{"compound": "Bi₂LaLi₃", "space_group": "P3̄m1, trigonal", "method": "HSE06 + SOC", "undoped conductivity over relaxation time (300 K) [×10¹⁸ per Ω m s]": 12, "undoped conductivity over relaxation time (600 K) [×10¹⁸ per Ω m s]": 15, "undoped conductivity over relaxation time (900 K) [×10¹⁸ per Ω m s]": 20}
{"compound": "UTlSe₃", "space_group": "C2/m, monoclinic", "method": "r²SCAN+rVV10", "mean Bader basin volume (Tl) [Å³]": 32.2, "mean Bader basin volume (U) [Å³]": 19.9, "mean Bader basin volume (Se) [Å³]": 34.4}
{"compound": "YLiSSe", "space_group": "R3m, rhombohedral", "method": "MACE-MPA-0 (machine-learned potential)", "elastic constant C44 [GPa]": 13.68, "Poisson's ratio (Hill average)": 0.279, "longitudinal speed of sound in a polycrystal [km/s]": 4.255, "transverse speed of sound in a polycrystal [km/s]": 2.354, "elastic Debye temperature [K]": 279.1}
{"compound": "MgSb₂S₄", "space_group": "C2/m, monoclinic", "system": "temperature: 300 K", "method": "r²SCAN+rVV10", "lattice thermal conductivity (a) [W/(m K)]": 2.1, "lattice thermal conductivity (b) [W/(m K)]": 6.3, "lattice thermal conductivity (c) [W/(m K)]": 1.4}
{"compound": "B₆P (boron subphosphide)", "space_group": "R3̄m, rhombohedral", "system": "oxygen on the phosphorus site", "method": "r²SCAN with HSE06 band edges", "unpaired electrons (charge +1)": 0.00, "unpaired electrons (charge 0)": 1, "unpaired electrons (charge -1)": 0.00}
{"compound": "ordered Hf₀.₇₅Zr₀.₂₅C", "space_group": "Pm3̄m, cubic", "method": "the Boltzmann equation for a metal (on r²SCAN's electron-phonon coupling, with PBEsol's spin-orbit correction)", "mean free path of electrons at 300 K in r2SCAN, with any correction for spin-orbit coupling [nm]": 23.5, "phonon-limited resistivity at 300 K [μΩ cm]": 16.91, "resistivity at 300 K of a square wire 8 nm wide in r2SCAN, with any correction for spin-orbit coupling [μΩ cm]": 47.0, "Drude lifetime of the electrons at 300 K in r2SCAN, with any correction for spin-orbit coupling [fs]": 28.7, "ratio of the highest to the lowest resistivity by direction in r2SCAN, with any correction for spin-orbit coupling": 1.00, "phonon-limited resistivity at 300 K along the best direction in r2SCAN, with any correction for spin-orbit coupling [μΩ cm]": 16.91}
{"compound": "FeSc(AsO4)2", "space_group": "I-4m2", "method": "r²SCAN+U and HSE06", "electronic permittivity": 4.14, "ionic permittivity": 15.0, "refractive index": 2.03, "birefringence": 0.166, "reflectance below the gap": 0.116, "electronic polarisability [Å³ per formula unit]": 16.4}
{"compound": "Al₂₀Ga₄Fe₇", "space_group": "Pm3̄, cubic", "method": "r²SCAN", "density [g/cm³]": 4.65, "energy above competing phases [meV/atom]": 18, "cohesive energy [eV/atom]": 3.92}
{"compound": "C₁₁H₂₃Cl₂NSi₂Ti", "space_group": "P1̄, triclinic", "method": "r²SCAN+rVV10", "hole mass (at 12° from [10−1]) [m_e]": 25, "hole mass (at 30° from [111]) [m_e]": 38}
{"compound": "ordered Mg₀.₂Zn₀.₈S", "space_group": "I4̄, tetragonal", "method": "HSE", "calculated least direct gap [eV]": 3.65}
{"compound": "AgS₂O₆F₂ (silver(II) fluorosulfate)", "space_group": "P1̄, triclinic", "method": "r²SCAN+rVV10", "gap slope with pressure [meV/GPa]": -16.9, "calculated gap slope with log volume [eV]": 0.32, "calculated least direct gap slope with log volume [eV]": 0.17, "log moment slope with log volume": -0.08, "hydrostatic bulk modulus [GPa]": 19.1}
{"compound": "TiCo4Au", "space_group": "F-43m", "method": "r²SCAN", "states at Fermi level with spin-orbit coupling [per eV per atom]": 1.01}
{"compound": "C6H14N4O6", "space_group": "P21/c", "system": "+3% biaxial strain in the (100) plane", "measured": "unstrained C6H14N4O6 (P21/c): volume 9.43 Å³/atom (297 K, diffraction)", "method": "HSE06+D3", "volume [Å³/atom]": 8.8}
{"compound": "TiCrMnO₆", "space_group": "P4₂nm, tetragonal", "method": "r²SCAN+U", "remark": "has imaginary modes", "most imaginary phonon frequency [cm-1]": -163}
{"compound": "ThMnBa₃S₆", "space_group": "R3̄c, rhombohedral", "method": "r²SCAN+rVV10", "mean Bader basin volume (Ba) [Å³]": 26.2, "mean Bader basin volume (Mn) [Å³]": 11.5, "mean Bader basin volume (Th) [Å³]": 22.0, "mean Bader basin volume (S) [Å³]": 29.9}
{"compound": "Na₃CrF₆ (sodium hexafluorochromate(III))", "space_group": "P2₁/c, monoclinic", "method": "r²SCAN+U", "rms displacement along one axis at 298 K (Na) [Å]": 0.126, "rms displacement along one axis at 298 K (Cr) [Å]": 0.083, "rms displacement along one axis at 298 K (F) [Å]": 0.127}
{"compound": "GaZn₄Pd₃La₂", "space_group": "P4̄m2, tetragonal", "method": "r²SCAN", "width of hyperbolic range [eV]": 0.00, "mean interband ε2 from 800 to 2500 nm": 49}
{"compound": "NbHfGe", "space_group": "I4/mmm, tetragonal", "method": "r²SCAN", "shear modulus [GPa]": 68.8, "Young's modulus [GPa]": 180, "Poisson ratio": 0.31, "density [g/cm³]": 10.4, "hydrostatic bulk modulus [GPa]": 156, "universal anisotropy index": 3.4}
{"compound": "V₃Mn₂O₈", "space_group": "C2/m, monoclinic", "method": "r²SCAN+rVV10", "volume [Å³/atom]": 10.6}
{"compound": "Lu3Si5 on Si(110), with segregated B", "method": "r²SCAN with HSE06 band edges", "remark": "this method failed its lab check", "electron barrier [eV]": 0.82, "hole barrier [eV]": 0.29}
{"compound": "PtZnF₆", "space_group": "R3̄, rhombohedral", "method": "r²SCAN", "electrons per atom (filled shells, Zn 3d)": 9.9, "band centre from the valence band top (filled shells, Zn 3d) [eV]": -3.80, "electrons per atom (filled shells, Pt 5d)": 7.4, "band centre from the valence band top (filled shells, Pt 5d) [eV]": -3.15, "electrons per atom (filled shells, F 2p)": 5.6, "band centre from the valence band top (filled shells, F 2p) [eV]": -3.65}
{"compound": "Rb2CuCl4·2H2O", "space_group": "P42/mnm", "method": "r²SCAN", "energy above hull [meV/atom]": 4, "cohesive energy [eV/atom]": 3.33, "density [g/cm³]": 2.94}
{"compound": "CuNi", "space_group": "C2/m, monoclinic", "method": "r²SCAN", "volume [Å³/atom]": 10.9}
{"compound": "SnZr₂Hf₃", "space_group": "Cmmm, orthorhombic", "method": "r²SCAN", "resistivity times mean free path along worst axis [×10⁻¹⁶ Ω m²]": 32.3}